Computed values

crystal & symmetry & case & experiment & method & remark & result \\
\hline
Ge in −1% strained Si(001) in the presence of As (Δμ = −0.08 eV) & - & - & - & LDA & - & surface energy 0.457 J/m²; clearing potential -0.947 eV; mean surface stress 1.90 N/m; distance to a phase boundary 0.87 eV; segregation energy -0.00720 eV \\
PtCuAl & No. 44 & - & - & DFT-LDA & - & lowest optical phonon at the zone centre (negative if imaginary) 124.8 cm⁻¹ \\
NbPtIn & P4/nmm & - & - & r2SCAN meta-GGA & - & volume 19.4 Å³ per atom \\
Pb3HfSiS7 & No. 173 & temperature: 300 & - & Boltzmann equation in r2SCAN+rVV10 & - & mean lattice thermal conductivity at 300 K by the Boltzmann equation in r2SCAN 0.67 W/(m K); lattice thermal conductivity in its worst direction at 300 K by the Boltzmann equation in r2SCAN 0.45 W/(m K); ratio of the best direction's lattice thermal conductivity to the worst's at 300 K by the Boltzmann equation in r2SCAN 2.45; mean width of the phonons, as a share of their frequency, in r2SCAN with dispersion forces at 300 K 5.8 %; share of the lattice thermal conductivity that is tunnelling between modes in r2SCAN with dispersion forces at 300 K 38 % \\
YPtIn & No. 189 & - & - & r2SCAN meta-GGA & - & volume 21.7 Å³ per atom \\
YSb3F12 & No. 160 & - & - & HSE06 hybrid DFT & - & calculated least direct gap 6.71 eV \\
GeC & No. 166 & uniaxial [0001] strain of +1.2% & - & GFN1-xTB (tight binding) & - & hole mass (harmonic mean over directions) 0.238 m_e; energy relative to the unstrained cell 1.884 meV/atom; uniaxial stress, positive in tension 3.830 GPa \\
Sr2FeRhO6 & No. 139 & - & - & r2SCAN+U & - & largest atomic moment 3.83 μB; magnetisation 0.00 T; size of the spin polarisation at Fermi level 0.0 %; lead of parallel spins over the best other order -11 meV per magnetic atom \\
Sc2InN3 & No. 164 & - & - & DFT (PBEsol) & - & lowest optical phonon at the zone centre (negative if imaginary) 119.4 cm⁻¹; mean lattice thermal conductivity at 300 K 11.96 W/(m K); lattice thermal conductivity across the c axis at 300 K 13.53 W/(m K); mean lattice thermal conductivity at 300 K with a single isotope of each element 11.97 W/(m K) \\
Ba2GeSe4 & P21/m & - & - & r2SCAN meta-GGA & - & net moment 0.00 μB per atom \\
RuCuAl2 & No. 123 & - & - & WC & - & density of states within about 0.2 eV of the Fermi level 0.298 states/eV per atom; mean Fermi velocity 6.620 10⁵ m/s \\
AlCr2AsO8 & Imm2 & - & - & r2SCAN meta-GGA & - & net moment 0.33 μB per atom \\
TiMoCu2 & No. 47 & - & - & DFT (PBEsol) & - & bulk modulus 181 GPa \\
Sn3N4 & No. 220 & - & Sn3N4 (γ, spinel, Fd-3m): band gap = 1.6 eV (direct, approximate) & HSE06@PBE & - & calculated smallest direct gap 0.623 eV \\
MnFeO4 & No. 65 & - & - & r2SCAN+U & - & density 4.98 g/cm³; states at Fermi level 0.31 per eV per atom \\
beta-PtO2 & No. 58 & temperature: 300 & - & Boltzmann equation in PET-OMAD (on a structure that the potential relaxed and DFT didn't) & - & mean lattice thermal conductivity at 300 K by the Boltzmann equation in a learned potential 79.30 W/(m K); lattice thermal conductivity in its best direction at 300 K by the Boltzmann equation in a learned potential 109.5 W/(m K); lattice thermal conductivity in its worst direction at 300 K by the Boltzmann equation in a learned potential 60.9 W/(m K); ratio of the best direction's lattice thermal conductivity to the worst's at 300 K by the Boltzmann equation in a learned potential 1.80; mean lattice thermal conductivity with one isotope of each element at 300 K by the Boltzmann equation in a learned potential 81.10 W/(m K); mean width of the phonons, as a share of their frequency, at 300 K by the Boltzmann equation in a learned potential 0.4 % \\
ZrNbC2 & No. 123 & - & - & DFT (PBE) & doubtful & energy of mixing from ZrC and NbC in the Fm-3m structure 8.444 meV/atom \\
K2VOF5 & No. 107 & - & - & HSE06 hybrid DFT & - & calculated least direct gap 4.92 eV \\
InGaNAs & No. 25 & - & - & MACE-MPA-0 (machine-learned potential) & doubtful: it relaxed to a cell whose proportions differ from the given one's by over 8%; without LO-TO splitting & top optical phonon 419 cm⁻¹ \\
SbI3ClF7 & No. 1 & - & - & PBEsol+D3 & doubtful & hole mass (harmonic mean over directions) 4.022 m_e \\
diopside (CaMgSi2O6) & - & - & density = 3.275 g/cm³ (diopside, single crystal, at 1 atm) & r2SCAN meta-GGA & - & density 3.27 g/cm³; energy above competing phases -16 meV/atom; cohesive energy 6.21 eV/atom \\
Cu5Ni2O7 & C2/m & - & - & r2SCAN meta-GGA & - & density 6.60 g/cm³; energy above competing phases 48 meV/atom; cohesive energy 4.31 eV/atom \\
Y4Ge3 & I-43d & - & - & r2SCAN meta-GGA & - & net moment 0.00 μB per atom \\
LiCaN & No. 62 & - & - & r2SCAN+rVV10 & - & density 2.79 g/cm³; cohesive energy 3.64 eV/atom \\
LiVMo3O12 & No. 6 & - & - & r2SCAN+rVV10 & - & energy of formation -2.19 eV per atom \\
FeO & P42/mmc & - & FeO (B1, Fm-3m): cohesive energy = 4.85 eV per atom; FeO (wüstite, NaCl type, Fm-3m): density = 5.7 g/cm³ (iron-deficient Fe1-xO) & r2SCAN+rVV10 & - & density 5.26 g/cm³; cohesive energy 5.17 eV/atom; states at Fermi level 0.33 per eV per atom \\
AuBe & No. 221 & - & - & r2SCAN meta-GGA & - & density 13.38 g/cm³; cohesive energy 3.71 eV/atom; states at Fermi level 0.225 per eV per atom \\
TiTaN & No. 156 & - & - & PET-OMat-S (machine-learned potential) & - & energy of formation -1.16 eV per atom \\
Au2Na & Fd-3m & - & volume = 20.16 Å³/atom (diffraction) & PET-OMAD-S (machine-learned potential) & - & volume 19.7 Å³ per atom \\
BAlP2 & P3m1 & - & - & DFT (PBEsol) & - & shear modulus (Hill average) 71.82 GPa; Young's modulus (Hill average) 176.4 GPa; elastic constant C11 201.1 GPa; elastic constant C12 49.08 GPa; elastic constant C13 45.89 GPa \\
Na2CdSnTe4 & No. 82 & - & - & r2SCAN meta-GGA & - & volume 38.4 Å³ per atom \\
PtS & No. 131 & - & volume = 18.36 Å³/atom (diffraction) & rSCAN & - & volume 18.7 Å³ per atom \\